Simulation summary

| Crystal | Space group | System | observed | Method | Atomic volume [Å³ per atom] |
|---|---|---|---|---|---|
| Ca₂ZnO₃ | Cmc2₁, #36 | - | - | r²SCAN | 14.7 |
| ordered Ba₀.₅Ca₀.₅AgSn | Imm2, #44 | -2.25% biaxial strain in the (100) plane | - | mBEEF | 26.8 |
| CuNbO₃ | C2/m, #12 | - | volume = 13.54 Å³/atom (diffraction) | r²SCANh | 13.7 |
| Pb₃SnSeSTe₂ | Pm, #6 | Pm order with 20% unlike pairs | - | GGA-PBEsol | 29.5 |
| ordered Cd₂Se₀.₅S₀.₅Po | I4̄, #82 | - | - | HSE | 32.3 |
| Hf₂TaSe₃Te₃ | Cm, #8 | - | - | r²SCAN+D3(BJ) | 27.1 |
| LaNi₄Si | Cmmm, #65 | - | - | GGA-PBEsol | 13.9 |
| 1T-NbSe₂ | - | - | NbSe2 (P-6m2): volume = 21.56 Å³/atom (diffraction) | HSE06+D3(BJ) | 19.9 |
| La₆PtSe₅ | C2/m, #12 | - | - | GGA-PBEsol | 27.3 |
| ScBiS₃ | R3c, #161 | - | - | PET-OMAD-S (machine-learned potential) | 23.4 |
| orthorhombic HoCrO₃ | - | - | - | r²SCAN+U | 10.8 |
| ZnZrN₂ | Pmc2₁, #26 | - | - | r²SCAN | 13.5 |